Computed values

| Crystal | Symmetry | System | experiment | Theory | Remark | Average volume per atom [Å^3/atom] |
|---|---|---|---|---|---|---|
| DyRuSi3 | I4mm | - | - | PBEsol | - | 16.6 |
| K₅NaNi₅O₂₈P₈ | No. 1 | - | - | r²SCAN+U | - | 13.1 |
| hydrodresserite (BaAl₂(CO₃)₂(OH)₄·3H₂O) | - | - | - | r²SCAN+rVV10 | - | 8.8 |
| O₂PbSr | No. 11 | - | - | rev-vdW-DF2 | - | 19.6 |
| Al₂CoIr | No. 123 | superlattice, 4/4 stacking | - | MACE-MPA-0 (machine-learned potential) | - | 12.7 |
| Hg₂MgTe₄Zn | No. 121 | - | - | PET-MAD-S 1.6+D3(BJ) (machine-learned potential) | - | 32.6 |
| GdMnO3 | Pnma | - | volume = 11.59 Å³/atom (diffraction) | revPBE | - | 12.2 |
| AsGa₃In₄O₁₃ | No. 148 | - | - | r²SCAN+rVV10 | - | 11.8 |
| AgCu₂₄Dy₄Na₃O₃₂ | No. 204 | - | - | r²SCAN+U | - | 10.7 |
| Ti3MnPd4 | P4/mmm | -1.6% biaxial strain in the (001) plane | - | SG4 | - | 14.3 |
| AlCuPt₃Ti | No. 38 | - | - | r2SCAN | - | 14.7 |
| Co₅Pd₃ | No. 160 | P = 10 GPa | - | EAM (force field) | - | 12.1 |
| BBeGaO₄ | No. 82 | - | - | HSE06 | - | 8.7 |
| IrPt₄ | No. 87 | - | - | HSE06 | - | 14.9 |
| Fe₄Mn₃Pt | No. 12 | - | - | PBEsol | doubtful | 11.2 |
| FO₄SeTl₃ | No. 140 | - | - | r2SCAN | - | 18.7 |